Computed values

crystal, space group, case, method, remark, result, experiment
WCl6, P-31m, -, rev-vdW-DF2, -, mean atomic volume 25.1 Å³ per atom, WCl6 (R-3): volume = 25.50 Å³/atom (diffraction)
4H-SiC, -, nitrogen-carbon pair (N_i–C_Si), DFT-r2SCAN, C_Si–N_i(0) can rearrange into a lower defect; C_Si–N_i(-1) can rearrange into a lower defect; C_Si–N_i can rearrange into a lower defect, (0/-) CTL above the VBM 1.78 eV, -
LuNpO4, R-3m, -, r²SCAN shifted to the HSE06 gap, -, computed offset of the absorption onset above the band gap 0.36 eV; direct-transition absorption onset at α = 10 × 10⁴ cm⁻¹ 3.09 eV; direct optical absorption coefficient α at λ = 589 nm 0.00 per μm; η_max of an ideal 0.5 μm thick solar cell (direct transitions only) 6.5 %, -
spinel Er2MgSe4, -, at a temperature of 600 K, r²SCAN+rVV10, -, median MFP of heat-carrying phonons 56 nm; median vg of heat-carrying phonons 1.8 km/s; median relaxation time τ of the heat carriers 20 ps, -
RbScCl3, P6_3/mmc, -, r²SCAN+rVV10, the magnetic order is undecided, largest site-resolved magnetic moment 0.12 Bohr magnetons; spontaneous magnetization 0.02 T; absolute spin polarisation at the Fermi level 52 %; magnetic energy difference ΔE = E_other − EFM (lowest-energy other order) 1 meV per magnetic atom, -
LiGd2IrO6, P2_1/c, 155Gd Mössbauer spectrum, DFT-r2SCAN, -, Gd IS (vs. SmPd3 source) 0.54 mm/s; quadrupolar coupling constant at the Gd nucleus -6.24 mm/s; principal component of the electric field gradient at the gadolinium site -14.2 ×10²¹ V/m²; Gd-site field-gradient asymmetry parameter 0.44, -
Ra5Al5Pb, P-6m2, -, DFT-r2SCAN, -, computed electronic band gap 0.00 eV, -
C10H4I2, P2_1/c, -, r²SCAN+rVV10, -, electron m* at 15° relative to [10−1] 1.1 m_e; electron m* at 22° relative to [101] 2.7 m_e, -
Ti2WGe2Si4, C222, -, BEEF-vdW, -, DOS within ~0.2 eV of EF 0.301 states/eV per atom, -
TiRuSn, Pnma, -, DFT-r2SCAN, -, principal component of the electric field gradient at the titanium site -2.06 ×10²¹ V/m²; Ti-site field-gradient asymmetry parameter 0.05; absolute value of the nuclear quadrupole coupling constant of titanium 12.3 MHz; highest ν_NQR(Ti) 2.63 MHz; principal component of the electric field gradient at the ruthenium site 6.00 ×10²¹ V/m²; Ru-site field-gradient asymmetry parameter 0.13, -
ErNi4B, P6/mmm, -, DFT-r2SCAN, -, DOS(EF) 0.37 per eV per atom, -
HgHfF6, R-3, -, DFT-HSE06, -, computed electronic band gap 5.66 eV, -
SrFeRhAs2(100), I-4m2, 4.0 Å thick film, DFT-r2SCAN, doubtful, DOS within ~0.2 eV of EF 0.578 states/eV per atom; spin polarization ratio near the Fermi energy -34.04 %, -
La2RhPt3Ga4, P-4m2, -, DFT-r2SCAN, -, E_f -1.05 eV/atom, -
Fe3Al2Si3O12, Ia-3d, -, DFT (LDA), -, m_spin(Fe) 3.40 Bohr magnetons, -
LiHfRhGe, F-43m, -, DFT-PBEsol, -, lowest zone-center optical phonon frequency (negative if imaginary) 172.0 cm-1; mean high-frequency relative permittivity 17.14; directionally averaged long-wavelength refractive index 4.140; birefringence (ne − no) 0.000, -
ordered RbMg0.5Zn0.5F3, Fm-3m, -, DFT-HSE06, -, computed minimum vertical gap between the valence and conduction bands 8.25 eV; computed band-gap energy (incl. SOC) 8.24 eV, -
YCu3Zn, I4mm, -, DFT-r2SCAN, -, CIE 1976 lightness 85; CIELAB red-green coordinate a* 3; color parameter b* 17; chroma C* 17, -
SrRhGa2, Cmcm, -, DFT-r2SCAN, -, elastic constant C11 132 GPa; elastic constant C12 28.3 GPa; elastic constant C13 76.1 GPa; elastic constant C22 79.1 GPa; elastic constant C23 33.0 GPa; elastic constant C33 103 GPa, -
HfV2WO10, P4, "silicon substitutional on vanadium, 1 out of 4", DFT-r2SCAN, doubtful, total magnetization of the cell 1 Bohr magnetons; largest local magnetic moment (spin contribution) 0.353 Bohr magnetons, -
NaF (100)/cubic C (100) heterojunction, -, -, r²SCAN+rVV10 with HSE06 band edges, -, valence band offset of the film with respect to the substrate -1.90 eV; conduction band offset of the film with respect to the substrate 1.63 eV, -
K3Sr(CO3)(PO4), P2_1/m, -, DFT-r2SCAN, -, m*_DOS (electrons) 0.64 m_e; effective density of states for electrons at T = 300 K 1.3e+19 cm^-3; gap to the next-higher conduction band 1.25 eV; effective mass of a hole (m*h) 20 m_e; effective hole mass for density of states calculations 17 m_e; effective density of states for holes at T = 300 K 1.7e+21 cm^-3, -
ordered Hf0.5Ti0.5O2, P2_12_12, p-type transport, HSE06 with spin–orbit coupling, -, 600 K Seebeck coefficient when doped to 1e+18 carriers per cubic centimeter 798 uV/K; 600 K Seebeck coefficient when doped to 1e+19 carriers per cubic centimeter 600 uV/K; 600 K Seebeck coefficient when doped to 1e+20 carriers per cubic centimeter 403 uV/K; 600 K Seebeck coefficient when doped to 1e+21 carriers per cubic centimeter 220 uV/K, -
Nb4InC2Se, P-6m2, -, DFT-r2SCAN, -, CIE 1976 lightness 75; CIELAB red-green coordinate a* 1; color parameter b* -1; chroma C* 1, -
LaYSbTe, R3m, -, r²SCAN+rVV10, -, bulk elastic modulus 62 GPa, -
C8H15NO6, P2_1, -, r²SCAN+rVV10, -, first-neighbor distance r(H–O) 0.98 Å; first-neighbor distance r(H–N) 1.02 Å; first-neighbor distance r(C–H) 1.09 Å; first-neighbor distance r(C–O) 1.24 Å, -
L12 Ni3Fe, -, -, DFT-PBEsol, -, DOS within ~0.4 eV of EF 0.863 states/eV per atom; spin polarization ratio near the Fermi energy -59.83 %; largest local magnetic moment (spin contribution) 2.871 Bohr magnetons, "ordered moment = 2.75 μB (for Fe, neutron diffraction)"
Ca5(BO3)3F, Cm, "Be on B's site, site 4b at 0.42 0.3 0.05", DFT-HSE06, -, (0/-) CTL above the VBM 1.24 eV; (0/-) CTL below the CBM 4.80 eV, -
Ba2Mo2PO5, P4/mmm, -, HSE12s, -, mean atomic volume 14.2 Å³ per atom, -
Sr2SbAs2, P4/mbm, -, r²SCAN+rVV10, -, E_f -0.95 eV/atom, -
BaCu2SnSe4, Ama2, -, r²SCAN with spin–orbit coupling, "The undoped crystal's own electrons and holes change the coefficient by 10 μV/K or more up to 10¹⁹ per cm³ at 900 K, and the second set's often at heavier doping and lower temperature too. Those values, of which some even have their sign reversed, hang on the gap, and on giving electrons and holes the same relaxation time. r2SCAN usually makes a gap too narrow", thermoelectric power of the undoped crystal parallel to the a axis at 600 K -323 uV/K; thermoelectric power of the undoped crystal parallel to the a axis at 900 K -207 uV/K; undoped b-axis Seebeck coefficient at 600 K -527 uV/K; undoped b-axis Seebeck coefficient at 900 K -309 uV/K; intrinsic Seebeck coefficient along the c axis at 600 K -599 uV/K; intrinsic Seebeck coefficient along the c axis at 900 K -385 uV/K, -
Li5Y3, Amm2, -, HSE03, doubtful, mean atomic volume 25.5 Å³ per atom, -